TiRhIrAl (P4mm) was studied in MACE-MPA-0 (machine-learned potential), where its lowest optical phonon at the zone centre (negative if imaginary) equals 98.22 cm⁻¹.
HfTiN$_{2}$ (P4/nmm) (on the lattice of HfScN2) was studied in DFT (PBE), where its lowest optical phonon at the zone centre (negative if imaginary) equals 104.2 cm⁻¹.
VNbCO (P3m1) was studied in DFT (PBEsol), where its lowest optical phonon at the zone centre (negative if imaginary) equals 175.8 cm⁻¹, its resistivity from phonons at 300 K (in the basal plane) equals 29.21 μΩ cm, its resistivity from phonons at 300 K (along c) equals 60.25 μΩ cm, its electron-phonon coupling constant λ equals 0.418 and its electrons' mean free path at 300 K equals 4.571 nm.
half-Heusler LiCdN (F-43m) was studied in DFT (PBEsol), where its lowest optical phonon at the zone centre (negative if imaginary) equals 299.2 cm⁻¹.
Within PET-OMAD-S (machine-learned potential), BAsO$_{4}$ (I-4) (on the lattice of BPO4) is found to have a lowest optical phonon at the zone centre (negative if imaginary) of 228.9 cm⁻¹.
NiS (P4$_{2}$/mmc) was studied in DFT (PBEsol), where its lowest optical phonon at the zone centre (negative if imaginary) equals 147.7 cm⁻¹.
As$_{2}$Se$_{3}$ (C2/m) was studied in PET-OMAD-S+D3(BJ) (machine-learned potential), where its lowest optical phonon at the zone centre (negative if imaginary) equals 60.68 cm⁻¹.
VCd$_{3}$ (I4/mmm) was studied in PET-OMat-S (machine-learned potential) (remark: doubtful: it relaxed to a cell whose proportions differ from the given one's by over 8%), where its lowest optical phonon at the zone centre (negative if imaginary) equals 92.52 cm⁻¹.
Within DFT (PBEsol), rutile-type SiO$_{2}$ (+1.5% shear strain between [110] and [001]) (remark: doubtful: differences from other cells or methods may come from unequal k-meshes, smearings or other settings) is found to have a lowest optical phonon at the zone centre (negative if imaginary) of 217.2 cm⁻¹.
Mg3Sb2 (P-3m1) was studied in DFT (LDA), where its lowest optical phonon at the zone centre (negative if imaginary) equals 76.06 cm⁻¹.
WMoNSi (Pmm2) was studied in SevenNet-0 (machine-learned potential), where its lowest optical phonon at the zone centre (negative if imaginary) equals 86.07 cm⁻¹.
TiAgAl$_{2}$ (P4/mmm) was studied in DFT (r2SCAN), where its lowest optical phonon at the zone centre (negative if imaginary) equals 150.0 cm⁻¹.
Within PBE+D3(BJ), CdZnS$_{2}$ (P-4m2) (+2.4% biaxial strain in the (001) plane, other dimensions held) is found to have a lowest optical phonon at the zone centre (negative if imaginary) of 69.94 cm⁻¹.
alpha-GaF$_{3}$ was studied in DFT (PBEsol), where its lowest optical phonon at the zone centre (negative if imaginary) equals 132.4 cm⁻¹.
IrAgCu$_{2}$ (I-4m2) was studied in DFT (PBEsol), where its lowest optical phonon at the zone centre (negative if imaginary) equals 130.1 cm⁻¹, its resistivity from phonons at 300 K (in the basal plane) equals 24.92 μΩ cm, its resistivity from phonons at 300 K (along c) equals 37.87 μΩ cm, its electron-phonon coupling constant λ equals 0.249 and its electrons' mean free path at 300 K equals 8.243 nm.
Zn2Ge (Fm-3m) was studied in PET-OMat-S (machine-learned potential), where its lowest optical phonon at the zone centre (negative if imaginary) equals 110.2 cm⁻¹.
Within DFT (LDA), CdSnO$_{2}$ (P4mm) is found to have a lowest optical phonon at the zone centre (negative if imaginary) of 115.8 cm⁻¹.
SrPd$_{2}$Ge$_{2}$ (I4/mmm) was studied in DFT (PBEsol), where its lowest optical phonon at the zone centre (negative if imaginary) equals 69.02 cm⁻¹.
Within DFT (r2SCAN), W2NbC3 (P-6m2) is found to have a lowest optical phonon at the zone centre (negative if imaginary) of 132.9 cm⁻¹, a resistivity from phonons at 300 K (in the basal plane) of 19.38 μΩ cm, a resistivity from phonons at 300 K (along c) of 82.08 μΩ cm, an electron-phonon coupling constant λ of 0.392 and an electrons' mean free path at 300 K of 6.175 nm.
Within revPBE, antifluorite Mg$_{2}$Sn (Fm-3m) (at 1 GPa) is found to have a lowest optical phonon at the zone centre (negative if imaginary) of 191.0 cm⁻¹.
In experiments on unstrained TiAl (phase not stated), the resistivity is 48.5 μΩ cm (fused sample). γ-TiAl (P4/mmm) (+3% biaxial strain in the (001) plane) was studied in DFT (PBEsol), where its lowest optical phonon at the zone centre (negative if imaginary) equals 276.6 cm⁻¹, its resistivity from phonons at 300 K (in the basal plane) equals 17.47 μΩ cm, its resistivity from phonons at 300 K (along c) equals 26.65 μΩ cm, its electron-phonon coupling constant λ equals 0.405 and its electrons' mean free path at 300 K equals 5.036 nm.
Experimentally, unstrained LaH2 (Fm-3m) has a resistivity of 30 μΩ cm (295 K). Within DFT (PBEsol), fluorite-type LaH$_{2}$ (+2% biaxial strain in the (001) plane) is found to have a lowest optical phonon at the zone centre (negative if imaginary) of 817.7 cm⁻¹, a resistivity from phonons at 300 K (in the basal plane) of 17.76 μΩ cm, a resistivity from phonons at 300 K (along c) of 15.52 μΩ cm, an electron-phonon coupling constant λ of 0.200 and an electrons' mean free path at 300 K of 10.22 nm.